First-principles data

| formula | space group | case | functional | result | observed |
|---|---|---|---|---|---|
| monoclinic Pt2VSSe5 | Cm | two-dimensional crystal, 1L | r2SCAN+D3(BJ) | energy of cleavage 0.42 J m-2 | - |
| Ti4SnSe8 | R-3m | - | DFT (r2SCAN) | atomic volume 24.5 Å^3/atom | - |
| cubic SnCo2Hf | Pm-3m | - | DFT (PBEsol) | atomic volume 14.9 Å^3/atom | SnCo2Hf (Fm-3m): volume 15.03 Å³/atom (diffraction) |
| monoclinic NbGaCd2O6 | P21/c | - | r2SCANh | atomic volume 11.2 Å^3/atom | - |